Simulation summary

compound & symmetry & system & lab value & theory & remark & result \\
\hline
Ru5Pt & P-62m & (10-11) surface, ending in half a plane of Ru over Ru, Ru and Pt & - & r²SCAN & - & isotropic surface stress f (tensile positive) 3.5 N/m \\
Au3Sn4 & C2/m & - & - & r²SCAN & - & unscreened plasma frequency 6.26 eV; Fermi velocity v$_F$ (rms) 10.2 ×10⁵ m/s; product of resistivity and mean free path 13.8 ×10⁻¹⁶ Ω m²; lowest plasma frequency ω$_p$ 5.41 eV; largest principal plasma frequency 6.66 eV; resistivity scaling figure of merit ρλ for the best axis 12.2 ×10⁻¹⁶ Ω m² \\
perovskite SrFeO$_3$ & - & - & saturation moment per atom = 0.7 μB (in a saturating field, 4 K, pulsed-field magnetization along [111]) & rVV10 & - & total magnetic moment per atom 0.69 μB/atom \\
CeRuS$_3$ & Pnma & - & - & r²SCAN & - & E$_f$ -1.44 eV per atom \\
Cs$_2$Cr(NO$_3$)$_5$ & P3$_2$21 & - & - & r2SCAN+U & - & conduction-band density-of-states effective mass 6.6 m_0; electron effective density of states (Nc) at 300 K 4.2e+20 per cm³; ΔE to next CB (same spin) 0.00 eV; energy separation to the opposite-spin conduction band minimum 0.14 eV; valence-band hole effective mass 26 m_0; hole density-of-states effective mass 17 m_0 \\
ZnGeAsP & I212121 & - & - & r²SCAN & - & α$_h$ 0.115; hole polaron binding energy 4.5 meV; mean energy of the longitudinal polar phonons 39 meV \\
IrGa3 & P42/mnm & electrons & - & r2SCAN+SOC & The undoped crystal's own electrons and holes change the coefficient by 10 μV/K or more up to 10¹⁹ per cm³ at 300 K, up to 10²⁰ at 600 K and up to 10²⁰ at 900 K, and the second set's often at heavier doping and lower temperature too. Those values, of which some even have their sign reversed, hang on the gap, and on giving electrons and holes the same relaxation time. HSE06 gives these bands no gap & Seebeck coefficient at 600 K and a carrier concentration of 1e+18 cm⁻³ 8 μV K⁻¹; Seebeck coefficient at 600 K and a carrier concentration of 1e+19 cm⁻³ -6 μV K⁻¹; Seebeck coefficient at 600 K and a carrier concentration of 1e+20 cm⁻³ -101 μV K⁻¹; Seebeck coefficient at 600 K and a carrier concentration of 1e+21 cm⁻³ -88 μV K⁻¹ \\
CsSb$_2$Se$_4$ & P$\bar{1}$ & - & - & r2SCAN+rVV10 & - & ΔE$_{hull}$ 0.0 meV per atom; cohesive energy 3.07 eV per atom; crystallographic density D$_x$ 5.29 g/cm³; heat of formation with spin-orbit effects included -0.609 eV per atom \\
LaCuTeS & P2$_1$/c & at a temperature of 600 K & - & r²SCAN & - & ω at 50% κ$_{ph}$ accumulation (100 nm grains) 41 1/cm; ω at 90% κ$_{ph}$ accumulation (100 nm grains) 113 1/cm \\
LuDyO$_3$ & Ia$\bar{3}$ & random alloy & - & HSE06 & 4f levels left out & theoretical bandgap energy 5.40 eV \\
LiFeSi$_2$O$_6$ clinopyroxene & P2$_1$/c & - & - & r2SCAN+U & - & √⟨u_a²⟩ of Li at 298 K 0.128 angstrom; u$_{rms}$(Li) along b at 298 K 0.125 angstrom; root mean square atomic displacement (Li, ∥ c, 298 K) 0.111 angstrom; √⟨u_a²⟩ of Fe at 298 K 0.066 angstrom; u$_{rms}$(Fe) along b at 298 K 0.068 angstrom; root mean square atomic displacement (Fe, ∥ c, 298 K) 0.064 angstrom \\
BaCaPH & P6$_3$mc & - & - & r²SCAN & - & volume 26.9 Å^3/atom \\
Ga in place of Ge or Si at the interface of Si on Si0.75Ge0.25(001) & - & 1.66×10¹⁴ per cm² & - & HSE06 & the alloy is an ordered stand-in & bulk-to-interface segregation energy ΔE$_{seg}$ (Si$_{0.75}$Ge$_{0.25}$ bulk reference) 0.01 eV; E(impurity at interface) − E(impurity in bulk Si) -0.15 eV; partition energy ΔE (in Si − in Si$_{0.75}$Ge$_{0.25}$) 0.16 eV \\
CsAu & Cmcm & - & CsAu (Pm-3m): optical gap = 2.6 eV (optical absorption) & HSE06 & - & theoretical bandgap energy 0.36 eV \\
TiNb$_3$Ir$_4$ & P4/mmm & - & - & r²SCAN & - & Ti 3d partial density of states at the Fermi level per eV per Ti atom 0.70; Nb 4d partial density of states at the Fermi level per eV per Nb atom 0.92; Ir 5d partial density of states at the Fermi level per eV per Ir atom 0.34 \\
high-temperature Ru$_2$Ge$_3$ & - & at a pressure of 12 GPa & - & HSE06 & without LO-TO splitting & highest phonon wavenumber at q = 0 (without LO–TO splitting) 373 1/cm \\
MnPd9Sb2 & P4/mmm & - & - & r²SCAN & - & DOS at E$_F$ 0.23 per eV per atom \\
SnIrS$_4$ & P2/m & - & - & r2SCAN+rVV10 & - & theoretical fundamental gap including spin–orbit effects 0.00 eV \\
Sc$_6$Bi$_5$Te & C2/m & - & - & r2SCAN+rVV10 & - & density of states at the Fermi energy including spin-orbit interaction 0.29 per eV per atom \\
Er$_2$CoSi$_2$ & C2/m & - & - & r²SCAN & - & C$_{11}$ 191 GPa; C$_{12}$ 73.1 GPa; C$_{13}$ 52.1 GPa; C$_{22}$ 209 GPa; C$_{23}$ 51.1 GPa; C$_{33}$ 212 GPa \\
W$_3$B$_2$ & P4/mbm & - & - & r²SCAN & - & avg. Bader charge (W) 0.67 e; avg. Bader charge (B) -1.00 e \\
YAl7N8 & Cm & Al on N's site, site 2a at 0.7 0 0.01 & - & HSE06 & - & E(0/−) - E$_{VBM}$ 3.02 eV; E$_{CBM}$ - E(0/−) 1.51 eV; E(−/2−) - E$_{VBM}$ 3.51 eV; E$_{CBM}$ - E(−/2−) 1.02 eV \\
KNbO3 & P4mm & +2% biaxial strain in the (110) plane, other dimensions held & - & PBEsol & doubtful & electron effective mass 0.40 m_0 \\
Ba$_2$TeS & R$\bar{3}$m & - & - & r2SCAN+rVV10 & - & hole effective mass in the ab plane 0.71 m_0; hole effective mass along c 1.2 m_0 \\